Computed values

r²SCAN, harmonic, at constant volume run on SrNiSi3 (I4mm), element: Ni finished: harmonic heat capacity at 298 K by r2SCAN = 112.5 J/(mol K)
PBEsol, harmonic run on ScOs2Sb (scandium osmium antimonide) (Fm-3m), element: Sb finished: ratio of the lowest phonon gap's upper edge to its lower (1 if there is no gap) by PBEsol = 1.44, zero-point energy by PBEsol = 32.6 meV per atom, vibrational entropy at 298 K by PBEsol = 128.0 J/(mol K), harmonic heat capacity at 298 K by PBEsol = 93.2 J/(mol K), mean frequency of Sb's vibrations by PBEsol = 166 cm⁻¹, root-mean-square displacement of Sb along one axis at 298 K by PBEsol = 0.056 Å
PBEsol run on Ba2AlGaSi2H2 (Cm) finished: mean linear thermal expansion coefficient at 300 K = 12.01 10⁻⁶/K, mean Grüneisen parameter at 300 K = 1.172, heat capacity at constant pressure at 300 K = 150.72 J/(mol K), entropy at 298.15 K = 202.32 J/(mol K)
PBEsol run on C15 LaNi2 (Fd-3m) finished: lowest optical phonon at the zone centre (negative if imaginary) = 103.8 cm⁻¹, mean linear thermal expansion coefficient at 300 K = 14.27 10⁻⁶/K, mean Grüneisen parameter at 300 K = 1.945, heat capacity at constant pressure at 300 K = 75.15 J/(mol K), entropy at 298.15 K = 116.91 J/(mol K) [measured: LaNi2 (phase not stated): heat capacity = 77.06 J/(mol K) (298.15 K), standard entropy = 121.95 J/(mol K) (298.15 K, heat capacity integration)]
a learned potential, harmonic, at constant volume, on a structure that the potential relaxed and DFT didn't run on BaMg5Sb4 (barium magnesium antimonide) (I-4m2), element: Ba finished: harmonic heat capacity at 298 K by a learned potential = 235 J/(mol K)
r²SCAN, harmonic run on KNbS2 (potassium niobium sulfide) (P63/mmc) finished: vibrational entropy at 298 K by r2SCAN = 104.4 J/(mol K), lowest phonon among the waves that double the cell (negative if imaginary) by r2SCAN = 34 cm⁻¹, highest phonon at Γ without the LO shift by r2SCAN = 407 cm⁻¹, mean phonon frequency by r2SCAN = 231 cm⁻¹, zero-point energy by r2SCAN = 43.0 meV per atom, most imaginary phonon (negative, or 0 if there is none) by r2SCAN = 0 cm⁻¹
PBEsol, harmonic run on RbAu3Se2 (P-3m1), element: Rb finished: ratio of the lowest phonon gap's upper edge to its lower (1 if there is no gap) by PBEsol = 1.94, zero-point energy by PBEsol = 17.9 meV per atom, vibrational entropy at 298 K by PBEsol = 313.8 J/(mol K), mean frequency of Rb's vibrations by PBEsol = 52 cm⁻¹, mean force constant of Rb by PBEsol = 15 N/m, root-mean-square displacement of Rb along one axis at 0 K by PBEsol = 0.0652 Å
PBEsol run on intermetallic LiMg2Ag3 (P-3m1) finished: mean linear thermal expansion coefficient at 300 K = 22.99 10⁻⁶/K, mean Grüneisen parameter at 300 K = 1.949, heat capacity at constant pressure at 300 K = 146.40 J/(mol K), entropy at 298.15 K = 222.84 J/(mol K)
PBEsol, quasi-harmonic to first order, at constant pressure, with the electrons' part, if any run on intermetallic Yb2Hg (Pnma) finished: heat capacity at constant pressure at 300 K by PBEsol = 79.5 J/(mol K)
PBEsol run on zircon-type hafnium silicate (HfSiO4), at 12 gigapascals finished: lowest optical phonon at the zone centre (negative if imaginary) = 80.21 cm⁻¹, mean linear thermal expansion coefficient at 300 K = 1.337 10⁻⁶/K, mean Grüneisen parameter at 300 K = 0.430, heat capacity at constant pressure at 300 K = 98.52 J/(mol K), entropy at 298.15 K = 88.80 J/(mol K) [measured: HfSiO4 (I41/amd) at ambient pressure: linear thermal expansion coefficient = 3.6 10⁻⁶/K (298 to 1573 K, XRD)]
PBEsol, harmonic, at constant volume run on intermetallic SrAu2Al2 (I4/mmm), element: Au finished: harmonic heat capacity at 298 K by PBEsol = 118.0 J/(mol K)
a learned potential, quasi-harmonic to first order, at constant pressure, on a structure that the potential relaxed and DFT didn't run on intermetallic ErGa3 (Pm-3m) finished: heat capacity at constant pressure at 300 K by a learned potential = 99.2 J/(mol K)